Simulation summary

Formula & Space group & Case & measured & Theory & Remark & Result \\
\hline
CsF4KO2W & Cm & biaxial ε_∥ = +1.5%, (001) plane & - & r2SCAN+D3(BJ)-ATM & - & mean electronic relative permittivity 2.403; long-wavelength refractive index (mean over directions) 1.550 \\
AgPb3Zr5 & P63/mcm & - & - & r2SCAN & - & resistivity times mean free path along worst axis 42.6 ×10⁻¹⁶ Ω m² \\
glassy GeO2–TeO2 (22 mol% GeO2, 78 mol% TeO2) & - & - & - & r2SCAN+rVV10 & a learned potential made the glass & harmonic heat capacity (500 K) 0.454 J/(g K); harmonic heat capacity (600 K) 0.468 J/(g K) \\
(10-10) 6H-BaFeO3 surface & - & - & - & r2SCAN & - & surface energy 1.1 J/m² \\
Cu2LiP2 & I4/mmm & - & - & r2SCAN & - & electron phonon coupling lambda 0.22; three lowest branches share of lambda 33 %; superconducting temperature 0.00 K; superconducting temperature anisotropic 0.00 K; Sommerfeld coefficient with phonon enhancement 2.7 mJ/(K² mol of formula units); states of both spins at Fermi level 0.18 per eV per atom \\
CsCl-type CoSi & Pm-3m & under uniaxial strain of -0.5% in the [111] direction & - & PBEsol+SOC & - & net magnetic moment 0.2 μB per atom \\
B6Fe4O12S & Cm & - & - & r2SCAN+U & One compound that might be among its lowest competing phases, Fe7S8 (from the Materials Project, space group P3_121, with 45 atoms in its primitive cell), went uncalculated, so the energy above the hull may be too low & energy above hull 0.0 meV/atom \\
LiO5TeV & P212121 & Te on the Li site (Te(Li)), at the allowed chemical potentials that minimize its formation energy & - & r2SCAN with HSE06 band edges & - & formation energy with Fermi level at valence band top (charge +5) -7.79 eV; formation energy with Fermi level at valence band top (charge +4) -6.27 eV; formation energy with Fermi level at valence band top (charge +3) -5.65 eV; formation energy with Fermi level at valence band top (charge +2) -3.50 eV; formation energy with Fermi level at valence band top (charge 0) 1.99 eV; formation energy with Fermi level at valence band top (charge -1) 6.00 eV \\
H3O5V2 & Cm & - & - & r2SCAN+U+rVV10 & - & mean Bader basin volume (V) 7.5 Å³; mean Bader basin volume (O) 13.2 Å³; mean Bader basin volume (H) 1.4 Å³ \\
sulvanite Cu3NbS4 & - & - & - & r2SCAN+SOC & - & undoped Seebeck coefficient (900 K) 55 μV/K \\
GaN channel with a Ca0.8B0.2O1.1 dielectric & - & - & - & r2SCAN with hybrid band edges & a learned potential made the glass & hole barrier 0.832 eV \\
LaAgSe2 & P-421m & - & - & r2SCAN+rVV10 & - & field gradient Vzz (Ag) 6.23 ×10²¹ V/m²; field gradient's asymmetry (Ag) 0.00; field gradient Vzz (La) 3.61 ×10²¹ V/m²; field gradient's asymmetry (La) 0.21; quadrupole coupling size (La) 18.0 MHz; highest NQR line (La) 3.84 MHz \\
BeBr3Tl & C2/m & - & - & r2SCAN+rVV10 shifted to the HSE06 gap & - & onset of direct absorption at 1 per μm 4.83 eV; theoretical onset above band gap 0.41 eV; onset of direct absorption at 10 per μm 5.17 eV; direct absorption at 589 nm 0.00 per μm; efficiency of an ideal solar cell 0.5 μm thick by direct absorption 0.0 % \\
Ag6Cl12Tc & R-3 & - & - & r2SCAN+rVV10 & - & mean Bader basin volume (Ag) 18.9 Å³; mean Bader basin volume (Tc) 12.3 Å³; mean Bader basin volume (Cl) 25.6 Å³ \\
SiU3 & I4/mcm & - & - & B3LYP & - & net magnetic moment 0.4 μB per atom \\
Fe2O7P2 & C2/m & - & - & PBEsol+U & - & largest spin moment on one atom 3.801 μB \\
Ni3Pd7 & C2/m & - & - & r2SCAN & - & lead of parallel spins over the best other order 41.4 meV per magnetic atom \\
O4TiZn2 & P-3m1 & - & O4TiZn2 (cubic inverse spinel, Fd-3m): optical gap 3.44 eV (direct Tauc plot, phase assigned within multiphase powder, diffuse reflectance Tauc plot) & GW (G0W0 from HSE06) & - & theoretical band gap 5.2 eV \\
LaPdPt2Si2 & P-3m1 & - & - & r2SCAN & - & width of hyperbolic range 0.57 eV; mean interband ε2 from 800 to 2500 nm 27 \\
AgCsPRb & Ama2 & - & - & PET-OMat-S+D3(BJ) (machine-learned potential) & - & shear modulus (Hill average) 9.23 GPa; Young's modulus (Hill average) 24.12 GPa; highest zone-centre vibration of the computed cell 281.9 cm⁻¹; Poisson's ratio (Hill average) 0.307; longitudinal speed of sound in a polycrystal 2.688 km/s; transverse speed of sound in a polycrystal 1.418 km/s \\
33R-SiC & R3m & at 4 GPa & SiC (33R, R3m) at ambient pressure: a = 3.08, c = 83.1 Å; SiC (moissanite, P63mc) at ambient pressure: density 3.22 g/cm³ (single crystal) & r2SCAN & - & lattice constant a 3.060 Å; lattice constant c 82.59 Å; density 3.280 g/cm³; mean distance to the nearest neighbour 1.874 Å; shortest distance from C to its first shell of neighbours 1.873 Å; longest distance from C to its first shell of neighbours 1.882 Å \\
arsenopyrite-type RuSbTe & - & vacancy on the Sb sublattice (VSb), at the allowed chemical potentials that minimize its formation energy & - & r2SCAN with HSE06 band edges & - & formation energy with Fermi level at valence band top (charge -1) 3.36 eV \\
Ba13Mg2 & P-1 & - & - & r2SCAN & - & field gradient Vzz (Mg) 0.47 ×10²¹ V/m²; field gradient's asymmetry (Mg) 0.89; quadrupole coupling size (Mg) 2.24 MHz; highest NQR line (Mg) 0.603 MHz \\
rock-salt InP & Fm-3m & - & - & r2SCAN & - & interband ε2 (3 eV) 35; interband ε2 (5 eV) 6.7 \\